Computed values

compound & space group & system & theory & remark & result & expt. \\
\hline
LaZrNi8B2 & P6/mmm & - & DFT (r2SCAN) & - & interband ε2 (0.5 eV) 85; interband ε2 (0.75 eV) 60; interband ε2 (1 eV) 59; interband ε2 (1.25 eV) 38; interband ε2 (1.5 eV) 35; interband ε2 (2 eV) 25 & - \\
hexagonal Y3CoAl3Si2 & #189 & - & DFT (r2SCAN) & - & bulk modulus 101 GPa & - \\
PdTe2 & P-3m1 & - & PBEsol + spin-orbit coupling & - & resistivity at 300 K (a) 20 μΩ cm; resistivity at 300 K (c) 24 μΩ cm & resistivity = 44 μΩ cm (layered transition metal dichalcogenide, single crystal, in the basal plane, 295 K, four-point resistivity), resistivity = 60 μΩ cm (CdI2 type, ceramic, 300 K, electrical resistivity) \\
trigonal Ta3C2 & #164 & (01-17) facet & DFT (r2SCAN) & - & adsorption energy of F by r2SCAN -2.529 eV & - \\
tetragonal Sr8HfTi7O24 & #107 & element: O, u: Ti 5 & r2SCAN+U with 5 eV on Ti & - & energy of a vacancy of O in a face 4.25 eV & - \\
Hf3SnSe7Te & P3m1 & +2.4% biaxial strain in the (0001) plane & LAK & doubtful: the average over energy may be far from the value at the Fermi level itself, and can even change the other way & density of states within about 0.4 eV of the Fermi level 0.107 states/eV per atom & - \\
tetragonal Hf6ZnAl & #123 & - & DFT (r2SCAN) & - & states at the Fermi level per eV per atom of its element (Hf 5d) 0.97; states at the Fermi level per eV per atom of its element (Zn 3d) 0.016; states at the Fermi level per eV per atom of its element (Al 3p) 0.19 & - \\
orthorhombic V2CoPt3 & #65 & - & DFT (r2SCAN) & - & states at the Fermi level per eV per atom of its element (V 3d) 1.03; states at the Fermi level per eV per atom of its element (Co 3d) 0.99; states at the Fermi level per eV per atom of its element (Pt 5d) 0.28 & - \\
tetragonal Cs2Sr2PBi & #99 & -1.5% biaxial strain in the (100) plane & DFT (r2SCAN) & - & lattice constant c 8.526 Å; density 4.321 g/cm³; mean distance to the nearest neighbour 3.331 Å; shortest distance from Cs to its first shell of neighbours 3.681 Å; longest distance from Cs to its first shell of neighbours 4.788 Å; strain normal to the (100) plane 0.759 % & - \\
hexagonal Mg3La3Ir2Au & #189 & - & DFT (PBEsol) & - & density of states within about 0.2 eV of the Fermi level 0.695 states/eV per atom; shear modulus (Hill average) 29.02 GPa; Young's modulus (Hill average) 77.73 GPa; elastic constant C11 111.1 GPa; elastic constant C12 55.67 GPa; elastic constant C13 70.96 GPa & - \\
monoclinic Bi10Mo3O24 & #5 & holes & HSE06 + spin-orbit coupling & The holes are so heavy that they may hop rather than move in bands, which the calculation assumes & Seebeck coefficient at 600 K (doping 1e+18 per cm³) 789 μV/K; Seebeck coefficient at 600 K (doping 1e+19 per cm³) 591 μV/K; Seebeck coefficient at 600 K (doping 1e+20 per cm³) 392 μV/K; Seebeck coefficient at 600 K (doping 1e+21 per cm³) 195 μV/K & - \\
orthorhombic Ga4S4TeSe & #44 & - & DFT-LDA & - & elastic Debye temperature 258.8 K & - \\
SrYMg2 & P4/mmm & - & DFT (r2SCAN) & - & electrons per atom (filled shells, Y 4d) 2.6; band centre from the Fermi level (filled shells, Y 4d) -1.05 eV & - \\
tetragonal LaNiRuSi2 & #119 & - & DFT (r2SCAN) & - & field gradient Vzz (La) -6.24 ×10²¹ V/m²; field gradient's asymmetry (La) 0.00; quadrupole coupling size (La) 31.1 MHz; highest NQR line (La) 6.66 MHz; field gradient Vzz (Ni) -2.38 ×10²¹ V/m²; field gradient's asymmetry (Ni) 0.00 & - \\
tetragonal HfZnGe2 & #129 & - & DFT (r2SCAN) & - & bulk modulus 115 GPa & - \\
C3H6N2O & I41/a & - & r2SCAN+rVV10 & - & quadrupole coupling size (N) 4.32 MHz; highest NQR line (N) 3.51 MHz & - \\